{"formula": "CaGeSeO6", "sg": "P312", "case": "at 600 K", "xc": "r²SCAN", "κ_ph [W/mK]": 6.5, "isotope-pure lattice thermal conductivity (LTC) [W/mK]": 6.5, "lattice thermal conductivity including grain-boundary scattering (100 nm grains) [W/mK]": 5.1, "phononic thermal diffusivity [mm²/s]": 2.0, "volumetric heat capacity at constant volume [MJ/(m³ K)]": 3.22, "anharmonic linewidth/frequency (heat-capacity-weighted, %)": 2.1}
{"formula": "rhombohedral calcium gallium arsenide CaGa2As2", "sg": "R-3m, no. 166", "case": "at 300 K", "xc": "r²SCAN", "lattice thermal conductivity along the a axis [W/mK]": 8.6, "κ_L along b [W/mK]": 8.6, "κ_ph ∥ c [W/mK]": 7.1}
{"formula": "tetragonal Co2TeO6", "sg": "P42/mnm, no. 136", "case": "at 300 K", "xc": "r²SCAN+U", "κ_ph [W/mK]": 43, "isotope-pure lattice thermal conductivity (LTC) [W/mK]": 44, "lattice thermal conductivity including grain-boundary scattering (100 nm grains) [W/mK]": 21, "phononic thermal diffusivity [mm²/s]": 15, "volumetric heat capacity at constant volume [MJ/(m³ K)]": 2.92, "anharmonic linewidth/frequency (heat-capacity-weighted, %)": 0.48}
{"formula": "orthorhombic Mn2GeO4", "sg": "Pnma, no. 62", "case": "at 300 K", "xc": "r²SCAN+U", "κ_ph [W/mK]": 3.8, "isotope-pure lattice thermal conductivity (LTC) [W/mK]": 3.8, "lattice thermal conductivity including grain-boundary scattering (100 nm grains) [W/mK]": 2.8, "phononic thermal diffusivity [mm²/s]": 1.4, "volumetric heat capacity at constant volume [MJ/(m³ K)]": 2.65, "anharmonic linewidth/frequency (heat-capacity-weighted, %)": 3.3}
{"formula": "pyrochlore Er2Mn2O7", "case": "at 300 K", "xc": "r²SCAN+U", "κ_ph [W/mK]": 4.9, "isotope-pure lattice thermal conductivity (LTC) [W/mK]": 4.9, "lattice thermal conductivity including grain-boundary scattering (100 nm grains) [W/mK]": 3.1, "phononic thermal diffusivity [mm²/s]": 1.7, "volumetric heat capacity at constant volume [MJ/(m³ K)]": 2.85, "anharmonic linewidth/frequency (heat-capacity-weighted, %)": 2.5}
{"formula": "orthorhombic Ge2TeSe", "sg": "Pmc21, no. 26", "case": "at 300 K", "measured": "Ge2TeSe (alloy, R3m): thermal conductivity = 1 W/(m K) (300 K, less the electrons' part)", "xc": "r²SCAN+rVV10", "κ_ph [W/mK]": 2.0, "isotope-pure lattice thermal conductivity (LTC) [W/mK]": 2.0, "lattice thermal conductivity including grain-boundary scattering (100 nm grains) [W/mK]": 1.8, "phononic thermal diffusivity [mm²/s]": 1.2, "volumetric heat capacity at constant volume [MJ/(m³ K)]": 1.59, "anharmonic linewidth/frequency (heat-capacity-weighted, %)": 3.6}
{"formula": "orthorhombic barium lutetium sulfide BaLu2S4", "sg": "Pnma, no. 62", "case": "at 300 K", "xc": "r²SCAN", "lattice thermal conductivity along the a axis [W/mK]": 2.9, "κ_L along b [W/mK]": 5.4, "κ_ph ∥ c [W/mK]": 2.8}
{"formula": "AgMgPO4", "sg": "I-4", "case": "at 300 K", "xc": "r²SCAN", "κ_ph [W/mK]": 2.0, "isotope-pure lattice thermal conductivity (LTC) [W/mK]": 2.0, "lattice thermal conductivity including grain-boundary scattering (100 nm grains) [W/mK]": 1.5, "phononic thermal diffusivity [mm²/s]": 1.0, "volumetric heat capacity at constant volume [MJ/(m³ K)]": 2.00, "anharmonic linewidth/frequency (heat-capacity-weighted, %)": 4.4}
{"formula": "ZnCr5Se8", "sg": "F-43m", "case": "at 600 K", "xc": "r²SCAN", "remark": "metallic, and in good metals electrons carry most of the heat; the lattice part leaves out scattering by electrons, so may be too high", "κ_ph [W/mK]": 2.6, "isotope-pure lattice thermal conductivity (LTC) [W/mK]": 2.6, "lattice thermal conductivity including grain-boundary scattering (100 nm grains) [W/mK]": 1.8, "phononic thermal diffusivity [mm²/s]": 1.4, "volumetric heat capacity at constant volume [MJ/(m³ K)]": 1.93, "anharmonic linewidth/frequency (heat-capacity-weighted, %)": 2.7}
{"formula": "orthorhombic copper mercury indium sulfide CuHg2InS4", "sg": "Pmn21, no. 31", "case": "at 300 K", "xc": "r²SCAN", "κ_ph [W/mK]": 1.2, "isotope-pure lattice thermal conductivity (LTC) [W/mK]": 1.2, "lattice thermal conductivity including grain-boundary scattering (100 nm grains) [W/mK]": 0.88, "phononic thermal diffusivity [mm²/s]": 0.75, "volumetric heat capacity at constant volume [MJ/(m³ K)]": 1.64, "anharmonic linewidth/frequency (heat-capacity-weighted, %)": 3.7}
{"formula": "β-Al2TiO5", "case": "at 300 K", "measured": "thermal conductivity = 2 W/(m K) (orthorhombic, ceramic, 293 K), thermal conductivity = 2 W/(m K)", "xc": "r²SCAN", "lattice thermal conductivity along the a axis [W/mK]": 12, "κ_L along b [W/mK]": 13, "κ_ph ∥ c [W/mK]": 12}
{"formula": "rhombohedral barium lutetium tungsten oxide Ba6Lu2W3O18", "sg": "R-3m, no. 166", "case": "at 600 K", "xc": "r²SCAN", "lattice thermal conductivity along the a axis [W/mK]": 1.7, "κ_L along b [W/mK]": 1.7, "κ_ph ∥ c [W/mK]": 1.2}
{"formula": "tetragonal AgAlGeS4", "sg": "I-4, no. 82", "case": "at 300 K", "xc": "r²SCAN", "κ_ph [W/mK]": 2.4, "isotope-pure lattice thermal conductivity (LTC) [W/mK]": 2.4, "lattice thermal conductivity including grain-boundary scattering (100 nm grains) [W/mK]": 1.4, "phononic thermal diffusivity [mm²/s]": 1.5, "volumetric heat capacity at constant volume [MJ/(m³ K)]": 1.60, "anharmonic linewidth/frequency (heat-capacity-weighted, %)": 3.1}
{"formula": "orthorhombic scandium tungsten oxide ScWO4", "sg": "Cmmm, no. 65", "case": "at 300 K", "xc": "r²SCAN+U", "lattice thermal conductivity along the a axis [W/mK]": 16, "κ_L along b [W/mK]": 14, "κ_ph ∥ c [W/mK]": 32}
{"formula": "layered alpha-LiAlO2", "case": "at 300 K", "measured": "LiAlO2 (P41212): thermal conductivity = 13.5 W/(m K) (300 K, experimental value quoted from Ortiz et al.)", "xc": "r²SCAN", "lattice thermal conductivity along the a axis [W/mK]": 30, "κ_L along b [W/mK]": 30, "κ_ph ∥ c [W/mK]": 11}
{"formula": "La2MgTiO6", "sg": "P21/c", "case": "at 300 K", "xc": "r²SCAN", "κ_ph [W/mK]": 4.3, "isotope-pure lattice thermal conductivity (LTC) [W/mK]": 4.3, "lattice thermal conductivity including grain-boundary scattering (100 nm grains) [W/mK]": 2.7, "phononic thermal diffusivity [mm²/s]": 1.6, "volumetric heat capacity at constant volume [MJ/(m³ K)]": 2.69, "anharmonic linewidth/frequency (heat-capacity-weighted, %)": 3.0}
{"formula": "monoclinic LaAgGeTe3", "sg": "P21/m, no. 11", "case": "at 300 K", "xc": "r²SCAN+rVV10", "κ_ph [W/mK]": 0.93, "isotope-pure lattice thermal conductivity (LTC) [W/mK]": 0.94, "lattice thermal conductivity including grain-boundary scattering (100 nm grains) [W/mK]": 0.76, "phononic thermal diffusivity [mm²/s]": 0.67, "volumetric heat capacity at constant volume [MJ/(m³ K)]": 1.39, "anharmonic linewidth/frequency (heat-capacity-weighted, %)": 4.7}
{"formula": "Sr5Te4Se", "sg": "I4/mmm", "case": "at 300 K", "xc": "r²SCAN+rVV10", "lattice thermal conductivity along the a axis [W/mK]": 7.2, "κ_L along b [W/mK]": 7.2, "κ_ph ∥ c [W/mK]": 4.7}
{"formula": "CuIn4AlSe8", "sg": "P-42m", "case": "at 600 K", "xc": "r²SCAN+rVV10", "κ_ph [W/mK]": 1.4, "isotope-pure lattice thermal conductivity (LTC) [W/mK]": 1.4, "lattice thermal conductivity including grain-boundary scattering (100 nm grains) [W/mK]": 0.99, "phononic thermal diffusivity [mm²/s]": 0.89, "volumetric heat capacity at constant volume [MJ/(m³ K)]": 1.52, "anharmonic linewidth/frequency (heat-capacity-weighted, %)": 4.0}
{"formula": "Al5C3N", "sg": "P63/mmc", "case": "at 600 K", "xc": "r²SCAN", "κ_ph [W/mK]": 8.0, "isotope-pure lattice thermal conductivity (LTC) [W/mK]": 8.0, "lattice thermal conductivity including grain-boundary scattering (100 nm grains) [W/mK]": 6.7, "phononic thermal diffusivity [mm²/s]": 2.4, "volumetric heat capacity at constant volume [MJ/(m³ K)]": 3.30, "anharmonic linewidth/frequency (heat-capacity-weighted, %)": 3.9}
{"formula": "CuGaAlO4", "sg": "P4122", "case": "at 600 K", "xc": "r²SCAN", "lattice thermal conductivity along the a axis [W/mK]": 7.6, "κ_L along b [W/mK]": 7.6, "κ_ph ∥ c [W/mK]": 6.0}
{"formula": "orthorhombic K2ZnSiSe4", "sg": "Fddd, no. 70", "case": "at 300 K", "xc": "r²SCAN+rVV10", "κ_ph [W/mK]": 0.62, "isotope-pure lattice thermal conductivity (LTC) [W/mK]": 0.64, "lattice thermal conductivity including grain-boundary scattering (100 nm grains) [W/mK]": 0.55, "phononic thermal diffusivity [mm²/s]": 0.45, "volumetric heat capacity at constant volume [MJ/(m³ K)]": 1.38, "anharmonic linewidth/frequency (heat-capacity-weighted, %)": 5.8}
{"formula": "Al2SeS2", "sg": "C2/m", "case": "at 600 K", "xc": "r²SCAN+rVV10", "κ_L along b [W/mK]": 3.9}
{"formula": "CaLu2O4", "sg": "Cmcm", "case": "at 600 K", "xc": "r²SCAN", "lattice thermal conductivity along the a axis [W/mK]": 4.7, "κ_L along b [W/mK]": 2.7, "κ_ph ∥ c [W/mK]": 2.6}
{"formula": "PrOI", "sg": "P4/nmm", "case": "at 600 K", "xc": "r²SCAN+rVV10", "lattice thermal conductivity along the a axis [W/mK]": 4.2, "κ_L along b [W/mK]": 4.2, "κ_ph ∥ c [W/mK]": 0.54}